Calculated properties

trigonal Nb3Fe7CoAl (space group P3m1, #156) by r2SCAN => enthalpy of formation -0.09 eV per atom
triclinic Mg3HgZn2S2Se4 (space group P1, #1) by LDA => electron band mass 0.14 m₀
a-(HfO2)0.692(TiO2)0.209(Al2O3)0.099 by r2SCAN+rVV10 (remark: a learned potential made the glass) => high-frequency relative permittivity (ε_∞) 4.40, ε_s 21.0
tetragonal ZrRuIrIn (space group I-4m2, #119) by HSE06 => D(E) averaged from about 0.4 eV below to about 0.4 eV above E_F 0.116 states/eV per atom
LiBaLuO3 (space group Cmcm) by r2SCAN => average QTAIM atomic volume of Li 2.7 Å³, average QTAIM atomic volume of Ba 23.2 Å³, average QTAIM atomic volume of Lu 12.0 Å³, average QTAIM atomic volume of O 15.5 Å³
rhombohedral LuBiO3 (space group R3c, #161) by r2SCAN => absolute value of eQV_zz/h at the bismuth nucleus 428 MHz, highest Bi NQR frequency 71.3 MHz, electric field gradient (EFG) V_zz at oxygen nuclei 5.60 ×10²¹ V/m², oxygen electric field gradient (EFG) asymmetry parameter 0.20, absolute value of eQV_zz/h at the oxygen nucleus 3.47 MHz, highest O NQR frequency 1.03 MHz
Ca2SeS (space group R-3m), (10-17) surface, ending in half a plane of Se over Ca, from the bulk band edges by HSE06 => E_vac − E_CBM 2.65 eV
Zn4AlGaO7 (space group P63/mmc) by MACE-MPA-0+D3(BJ) (machine-learned potential) => enthalpy of formation -1.92 eV per atom
monoclinic BaIn11Ga (space group C2/m, #12) by r2SCAN => unscreened Drude plasma energy 5.45 eV, smallest principal Drude plasma energy ħω_p 5.27 eV, lowest plasmon energy ħω_pl 10.83 eV, plasmonic quality factor −ε_1/ε_2 at 633 nm 1.4, percentage of solar radiation absorbed by an opaque slab 17 %, luminous transmittance T_lum for a 10 nm thin film 14 %
monoclinic Ag2HgGeTeSe3 (space group Cm, #8) by r2SCAN + SOC (remark: The undoped crystal's own electrons and holes change the coefficient by 10 μV/K or more up to 10¹⁹ per cm³ at 300 K, up to 10²⁰ at 600 K and up to 10²⁰ at 900 K, and the second set's often at heavier doping and lower temperature too. Those values, of which some even have their sign reversed, hang on the gap, and on giving electrons and holes the same relaxation time. r2SCAN usually makes a gap too narrow. HSE06 gives these bands a gap of 0.35 eV) => Seebeck coefficient along the most conductive principal axis at 300 K without doping -5 uV/K, Seebeck coefficient along the most conductive principal axis at 600 K without doping 19 uV/K, Seebeck coefficient along the most conductive principal axis at 900 K without doping 11 uV/K, thermopower S at 300 K (undoped, direction of second-highest electrical conductivity) -84 uV/K, thermopower S at 600 K (undoped, direction of second-highest electrical conductivity) -73 uV/K, thermopower S at 900 K (undoped, direction of second-highest electrical conductivity) -93 uV/K
CaBi2SnO6 (space group R3), -0.5% uniaxial strain along [11-20] by r2SCAN (remark: without LO-TO splitting) => highest optical phonon frequency at Γ 622 cm^-1
LiGaO2 (space group Pna21) by DD-RSH-CAM => bandgap calculated with the DD-RSH-CAM functional 7.17 eV; vs experiment: optical gap 5.6 eV (at an unstated temperature, on a sample made by ion exchange)
tetragonal Mg3TiPd4 (space group P4/mmm, #123) by r2SCAN => G 21.4 GPa, Young's modulus E 60.0 GPa, Poisson's ratio (μ) 0.40, mass density 7.15 g/cm3, inverse volume compressibility 104 GPa, universal elastic anisotropy (A_U) 33
orthorhombic Cu2NiF5 (space group Cmcm, #63) by r2SCAN+U => u_rms(Cu) along a at 298 K 0.105 angstrom, u_rms(Cu) along b at 298 K 0.132 angstrom, rms displacement of Cu along c at 298 K 0.122 angstrom, u_rms(Ni) along a at 298 K 0.092 angstrom, u_rms(Ni) along b at 298 K 0.113 angstrom, rms displacement of Ni along c at 298 K 0.098 angstrom
orthorhombic WFe14Ge (space group Cmmm, #65) by r2SCAN => J_s 2.10 T, Fermi-level spin polarization -31 %
tetragonal ScPt5Zn4 (space group P4/mmm, #123) by r2SCAN => enthalpy of formation -0.76 eV per atom